GGA-PBEsol run on HfWS2Te2 (space group P-6m2) (remark: doubtful: it includes the strain energy of another functional's geometry) finished: ΔEf = -0.8 eV atom⁻¹
r²SCAN+rVV10 run on MnRb2P2S6 (space group P2_1/c) finished: average vibrational frequency of the rubidium atoms = 62 cm^-1, average vibrational frequency of the manganese atoms = 131 cm^-1, average vibrational frequency of the phosphorus atoms = 416 cm^-1, average vibrational frequency of the sulfur atoms = 229 cm^-1
r²SCAN+U run on chromium(II,III) oxide (space group I4_1/amd), at a temperature of 300 K finished: lattice component of thermal conductivity (κl) = 17 W/(m K), kL (no isotope scattering) = 17 W/(m K), lattice thermal conductivity including grain-boundary scattering (100 nm grains) = 8.1 W/(m K), phonon thermal diffusivity = 5.9 mm²/s, isochoric volumetric heat capacity = 2.95 MJ/(m³ K), heat-capacity-weighted anharmonic linewidth-to-frequency ratio in percent = 1.4
r²SCAN run on Pt2PdGa (space group P4/mmm) finished: ΔEf = -0.4 eV atom⁻¹
r²SCAN run on titanium nitride (space group P-6m2) finished: density of states within about 0.2 eV of the Fermi energy = 0.445 states/eV per atom, average band velocity magnitude at EF = 2.925 10⁵ m/s, spin polarisation in the vicinity of the Fermi level = 39.65 %, max. atomic spin moment ms = 0.618 μ_B, ΔE relative to the B1 phase = 340.1 meV per atom
HSE run on ferroelectric lithium niobate, fluorine substituting for oxygen (remark: further charges may be stable) finished: zero-phonon line for hole capture in charge state 0 = 4.32 eV, reorganisation energy λ for hole capture by a centre of charge 0 = 0.86 eV, mean phonon energy ħω for hole capture at q = 0 = 91 meV, lower limit of the Huang-Rhys parameter for hole capture at q = 0 = 9.4, classical barrier ΔEb for non-radiative hole capture in the 0 charge state = 3.49 eV, photoluminescence peak energy for radiative recombination of a valence-band hole with the defect in charge state 0 = 3.46 eV
r²SCAN+rVV10 run on Pd(100)/ML MoS2 contact finished: energy per unit area to separate the interface into unrelaxed slabs = 1.659 J/m², equilibrium interlayer distance deq = 2.211 angstrom, work function Φ of the contact = 5.160 eV, change in E_vac after adding the 2D layer = -0.032 eV
r²SCAN+U shifted to the HSE06 gap run on InCrF6 (space group R-3) finished: n(E ⊥ c) at 589 nm = 1.53, index of refraction for c-polarized light (589 nm) = 1.54
r²SCAN run on SnHfSi2O7 (space group C2) finished: εs = 31
r²SCAN+rVV10 and r²SCAN run on SmCsGeS4 (space group P2_12_12_1) finished: Fröhlich coupling constant α for electrons = 3.71, electron polaron binding energy = 93 meV, effective LO phonon energy ħω_LO = 24 meV
r²SCAN run on SmIr2P2 (samarium iridium phosphide) (space group P4/nmm) finished: DOS(EF) (with SOC) = 0.34 per eV per atom
r²SCAN run on bixbyite yttrium oxide, vacancy on the yttrium sublattice paired with calcium substituting for yttrium (remark: the host may rearrange around Ca_Y–v_Y(-1)) finished: (-1/-3) defect level above the top of the valence band = 1.36 eV
r²SCAN+rVV10 run on dilithium biphenyldicarboxylate (space group P2_1/c) finished: average vibrational frequency of the lithium atoms = 401 cm^-1, average vibrational frequency of the hydrogen atoms = 1667 cm^-1, average vibrational frequency of the carbon atoms = 881 cm^-1, average vibrational frequency of the oxygen atoms = 499 cm^-1
GGA-PBEsol run on Ca2NiPtGa (space group Imm2), at 1.5 GPa finished: lowest q = 0 optical phonon frequency ν_opt (minus sign if imaginary) = 100.9 cm^-1
DD-RSH-CAM run on Ba2SeS (space group R-3m), vacancy on the sulfur sublattice (remark: further charges may be stable) finished: (+2/+1) defect level above the top of the valence band = 2.12 eV, (+2/+1) defect level below the bottom of the conduction band = 1.47 eV, (+1/0) defect level above the top of the valence band = 3.28 eV, (+1/0) defect level below the bottom of the conduction band = 0.31 eV
r²SCAN run on potassium lanthanum tetraphosphate (space group P2_1), at a temperature of 300 K finished: median vg of heat-carrying phonons = 2.5 km/s
evGW@r²SCAN run on KTlCl4 (potassium thallium chloride) (space group I4_1/a), +4.5% isotropic strain within the (100) plane finished: calculated lowest direct bandgap = 6.077 eV
r²SCAN+rVV10 run on thallium fluoride (space group P4/nmm), at p = 1 GPa finished: lattice constant a = 3.609 angstrom, lattice constant c = 6.027 angstrom, crystallographic density Dx = 9.453 g cm⁻³, average nearest-neighbor distance ⟨dNN⟩ = 2.418 angstrom, shortest bond length from F to its first coordination sphere = 2.418 angstrom, maximum distance from F to its first-shell neighbors = 2.671 angstrom; vs observed: TlF (P4/nmm) at ambient pressure: a = 3.783, c = 6.123 Å (diffraction); TlF (Pbcm) at ambient pressure: density 8.23 g/cm³ (277 K)
evGW0@r²SCAN run on Fe3AlInSi3 (space group P-1), -2% biaxial strain in the (001) plane (remark: doubtful) finished: calculated bandgap = 0.7 eV
r²SCAN run on Sr-Co-Zn compound SrCoZn3 (space group Pm-3m) finished: Co 3d orbital occupancy per atom = 8.3, mean energy of the filled cobalt 3d states measured from the Fermi level = -1.59 eV, Zn 3d orbital occupancy per atom = 10, mean energy of the filled zinc 3d states measured from the Fermi level = -6.93 eV
r²SCAN run on Hf2CrAuC (hafnium chromium gold carbide) (space group P4/mmm), at p = 4 GPa finished: volume per atom = 15 Å3/atom
r²SCAN+rVV10 run on C7H5I2O2Re (space group C2/m) finished: hole mass 13° off the c-axis = 2.1 m_0, hole eff. mass (13° from bc-plane normal) = 11 m_0, hole effective mass along [010] = 12 m_0
r²SCAN run on HgAg2SiSe2S2 (space group Fmm2) finished: calculated direct gap Eg^dir = 0.67 eV, calculated energy gap including spin-orbit interaction = 0.45 eV
r²SCAN run on magnesium metaphosphate (space group P-31m), lattice fixed to that of MgAs2O6 finished: G_VRH = 81.10 GPa, modulus of elasticity (Hill average) = 188.8 GPa, stiffness matrix element C11 = 307.5 GPa, stiffness matrix element C12 = 72.17 GPa, stiffness matrix element C13 = -0.48 GPa
r²SCAN shifted to the HSE06 gap run on BaMgZnS3 (barium magnesium zinc sulfide) (space group Cmcm) finished: static index of refraction (electronic only) = 2.25, electronic dielectric constant = 5.05, refractive index n (λ = 589 nm) = 2.33, Δn(λ → ∞) = 0.010, optical birefringence at 589 nm = 0.010, Abbe value = 21
r²SCAN run on GdCsP4O12 (space group P2_1/c), at a temperature of 300 K finished: lattice contribution to the thermal conductivity along a within one grain of size 100 nm = 0.91 W/(m K), κL ∥ b (within one 100 nm grain) = 1.0 W/(m K), grain-interior phonon thermal conductivity parallel to c at 100 nm grain size = 1.3 W/(m K)
AM05 run on LaOH (space group R-3m) finished: calculated bandgap = 2.9 eV
r²SCAN run on Mn-Rh-Pt compound Mn3RhPt12 (space group P4/mmm) finished: manganese 3d density of states at the Fermi energy per eV per manganese atom = 0.18, rhodium 4d density of states at the Fermi energy per eV per rhodium atom = 1.46, platinum 5d density of states at the Fermi energy per eV per platinum atom = 0.86
HISS run on Cr-Pd compound CrPd4 (space group I4/m) (remark: not the ground state) finished: calculated bandgap = 0.0 eV
r²SCAN+rVV10 run on RbTaS3 (space group P21/m) finished: Ta NQCC (absolute value) = 839 MHz, max. NQR freq. (Ta) = 163 MHz
MS0 run on Na3AgO2 (sodium silver oxide) (space group Ibam) finished: volume per atom = 14 Å3/atom; vs observed: volume 14.74 Å³/atom (diffraction)
r²SCAN run on Cd2HgZnSe4 (cadmium mercury zinc selenide) (space group Cm) finished: volume per atom = 27 Å3/atom